Measured properties

CrN (Fm-3m, 8 atoms per cell) by measurement -> cell volume 71 Å³
LaPd5 (P6/mmm, 6 atoms per cell, diffraction) by measurement -> cell volume 108 Å³
KLuS2 (α-NaFeO2 type, R-3m, hexagonal axes, 12 atoms per cell, X-ray diffraction) by measurement -> cell volume 294 Å³
Mn3Al2Si3O12 (Ia-3d, 160 atoms per cell, 293 K, diffraction) by measurement -> cell volume 1570 Å³
Rb(UO2)(NO3)3 (R-3c, hexagonal axes, 96 atoms per cell) by measurement -> cell volume 1430 Å³
C4SBr4 (Pca21, 36 atoms per cell, 200 K, diffraction) by measurement -> cell volume 835 Å³
ZrW2 (Fd-3m, 24 atoms per cell, diffraction) by measurement -> cell volume 441 Å³
MnH6C6S2N4 (P21/c, 76 atoms per cell, 113 K, diffraction) by measurement -> cell volume 1050 Å³
SiAg6SO8 (I41/amd, 64 atoms per cell, diffraction) by measurement -> cell volume 880 Å³
TmFe2B2 (ThCr2Si2 type, I4/mmm, Z = 2, 298 K) by measurement -> cell volume 115 Å³
AgSe3I (Pmna, Z = 4, diffraction) by measurement -> cell volume 566 Å³
K3W2Cl9 (P63/m, 28 atoms per cell, X-ray diffraction) by measurement -> cell volume 718 Å³
C3H5O5N3 (P41, Z = 4, diffraction) by measurement -> cell volume 652 Å³
TbRhSn (Fe2P type, P-62m, 9 atoms per cell, X-ray diffraction) by measurement -> cell volume 187 Å³
CePt3B (tetragonal, P4mm, Z = 1, 15.3 K, neutron powder diffraction) by measurement -> cell volume 81 Å³
LaPdSb (hexagonal, ordered puckered Pd/Sb layers, P63mc, 6 atoms per cell, single crystal, 300 K, single-crystal neutron and X-ray diffraction) by measurement -> cell volume 150 Å³